DFT results

[r2SCAN] CoSn8 (space group P-62m): 400–700 nm absorption cross section per volume of a sphere in water in the small-particle limit = 7.7 μm²/μm³, 700–1350 nm absorption cross section per volume of a sphere in water in the small-particle limit = 2.1 μm²/μm³
[r2SCAN+U shifted to the HSE06 gap] AcMo(PO4)2 (space group P-3): direct-transition absorption onset at α = 1 × 10⁴ cm⁻¹ = 5.16 eV, calculated energy difference ΔE (absorption onset minus band gap) = 1.19 eV, direct-transition absorption onset at α = 10 × 10⁴ cm⁻¹ = 6.50 eV, direct absorption coefficient at 589 nm = 0.00 per μm, photovoltaic efficiency limit of a 0.5 μm film from direct optical transitions = 0.0 %
[r2SCAN+rVV10] monoclinic Y4AgTeSe2 (space group P2/m): bare conduction-electron plasma energy Ep = 3.05 eV, minimum principal-axis bare plasma energy ħω_p,min = 2.66 eV, lowest bulk plasmon energy = 15.08 eV, negative of the ratio of the real to the imaginary part of the permittivity at 633 nm = 0.18, total solar absorptance of an opaque surface = 50 %, visible light transmittance of a 10 nm film = 47 %
[r2SCAN+rVV10 with HSE06 band edges] tetragonal KLi2AsSe4 (space group I-42m), F-on-Se substitution: transition level ε(−1/0) measured from the VBM = 1.11 eV, transition level ε(−1/0) measured down from the CBM = 0.68 eV
[r2SCAN+U] Tl3PuCl6 (space group P21/c): hull distance = 27 meV/atom, density = 5.39 g cm⁻³
[r2SCAN+rVV10] rhombohedral Li3Mg5PbBi3 (space group R3m): conduction-band effective mass parallel to the ab plane = 0.28 m₀, electron effective mass along [001] = 0.27 m₀
[r2SCAN with HSE06 band edges] Al3Be/amorphous SiO2 (remark: a learned potential made the glass; doubtful): p-type SBH = 5.39 eV
[r2SCAN with HSE06 band edges] orthorhombic LaScO3 (space group Pnma), Cl on O's site, site 4c at 0.47 0.25 0.6, in the growth that favours it most (remark: further charges may be stable): E_form at the VBM (q = +1) = -2.04 eV
[r2SCAN with HSE06 band edges] crystalline MoTiC2/amorphous Al2O3, interfacial oxygen 4.5 nm⁻² (remark: a learned potential made the glass; doubtful): p-type SBH = 4.007 eV
[r2SCAN] tetragonal Sr2Zn4Ge3Bi (space group P-4m2): worst-axis ρ0λ = 256 ×10⁻¹⁶ Ω m²
[HSE06] rhombohedral PbSnSe2 (space group R3m), 2D sheet, 4 layers (remark: doubtful): workfunction = 5.6 eV
[r2SCAN+rVV10] monoclinic Ni5Ge3(001)/hexagonal WS2(0001): minimum interfacial distance = 2.18 Å, dipole-induced potential shift at the interface = 0.11 eV
[r2SCAN+rVV10] orthorhombic BaSi2O5(100)/cubic ZnS(111)A: work of separation W_sep = 0.48 J m-2, minimum interfacial distance = 2.04 Å, dipole-induced potential shift at the interface = -1.71 eV
[r2SCAN] tetragonal Ga4SnSb2Se (space group I-42m): volume = 28 Å3/atom
[r2SCAN+U] trigonal NaAgPuCl6 (space group P-31c): Vzz(Cl) = 7.91 ×10²¹ V/m², EFG asymmetry parameter η at the Cl site = 0.57, magnitude of the Cl quadrupole coupling constant = 15.6 MHz, highest-frequency Cl NQR line = 8.23 MHz
[r2SCAN] double perovskite Ba2TmNbO6 (remark: 4f levels left out): calculated smallest direct band-gap energy Eg,dir = 3.53 eV
[PBEsol] CdSiP2 (space group I-42d), +2.4% uniaxial strain along [110]: E_strain = 3.706 meV/atom, axial stress under uniaxial loading (tensile positive) = 2.336 GPa
[r2SCAN+rVV10] triclinic C28H24N2S2 (space group P-1): magnitude of the S quadrupole coupling constant = 38.9 MHz, highest-frequency S NQR line = 21.4 MHz
[r2SCAN] Ba2Pd6BAs (space group R-3m): rigidity modulus = 25.4 GPa, Young modulus = 69.9 GPa, Poisson's ratio σ = 0.38, density = 8.49 g cm⁻³, inverse volume compressibility = 95.5 GPa, universal anisotropic index = 0.37
[HSE06] tetragonal BiPO4 (space group I4_1/amd): calculated smallest direct band-gap energy Eg,dir = 6.04 eV, calculated Eg (with SOC) = 4.88 eV, calculated minimum direct band gap with spin-orbit coupling = 4.88 eV [observed: BiPO4 (P21/c): band gap = 3.92 eV (powder, diffuse reflectance)]
[r2SCAN with HSE06 band edges] CdGa4As4Se (space group R3m), Se vacancy: N_unpaired (q = 0) = 0.00, N_unpaired (q = -1) = 1
[HSE06] monoclinic AgCuRe2O8 (space group C2/m): calculated smallest direct band-gap energy Eg,dir = 2.25 eV, calculated Eg (with SOC) = 2.11 eV, calculated minimum direct band gap with spin-orbit coupling = 2.21 eV
[r2SCAN] Ti2MnRh (space group P4/mmm): B0 = 206 GPa
[r2SCAN+rVV10] a-Hf–Al–La–O–N (35.2 at.% Hf, 2 at.% Al, 2 at.% La, 30.5 at.% O and 30.5 at.% N) (remark: a learned potential made the glass; this method failed its lab check; its conductivities tend to be low): 600 K thermal conductivity by the Allen-Feldman (AF) method = 0.949 W/(m K)
[WC] orthorhombic Nb3In (space group Cmmm) (remark: doubtful): average vF = 4.289 10⁵ m/s
[HSE06+SOC] WO(P2O7) (space group C2/m), electrons: maximum S²σ/τ at 300 K = 23 ×10¹⁰ W/(m K² s), maximum S²σ/τ at 600 K = 43 ×10¹⁰ W/(m K² s), maximum S²σ/τ at 900 K = 53 ×10¹⁰ W/(m K² s)
[r2SCAN+rVV10] monoclinic HgCd2In2Br6 (space group P2/m): shortest Cd–Br bond length = 2.68 Å, shortest Hg–In bond length = 2.79 Å
[r2SCAN] rhombohedral CaMg2Pd2Ge2 (space group R-3m): bare conduction-electron plasma energy Ep = 4.69 eV, minimum principal-axis bare plasma energy ħω_p,min = 1.34 eV, lowest bulk plasmon energy = 13.98 eV, negative of the ratio of the real to the imaginary part of the permittivity at 633 nm = 0.55, total solar absorptance of an opaque surface = 41 %
[r2SCAN+SOC] BaCaGe (space group Pnma) (remark: The undoped crystal's own electrons and holes change the coefficient by 10 μV/K or more up to 10¹⁹ per cm³ at 600 K and up to 10²⁰ at 900 K, and the second set's often at heavier doping and lower temperature too. Those values, of which some even have their sign reversed, hang on the gap, and on giving electrons and holes the same relaxation time. r2SCAN usually makes a gap too narrow. HSE06 gives these bands a gap of 0.68 eV): Seebeck tensor component Saa at 300 K without doping = -174 μV/K, Seebeck coefficient along b at zero doping and T = 300 K = -352 μV/K, Seebeck coefficient along b at zero doping and T = 600 K = -242 μV/K, Seebeck coefficient along b at zero doping and T = 900 K = -195 μV/K
[HSE06] L12 FeCu3 (remark: not the ground state): magnetic moment per atom = 0.8 μ_B/atom
[r2SCAN] Ba4Be4Ge19 (space group I-43m): volume = 21 Å3/atom
[r2SCAN] Nb3Fe2 (space group P4/mmm): shortest Nb–Fe bond length = 2.68 Å, dNN(Nb–Nb) = 2.82 Å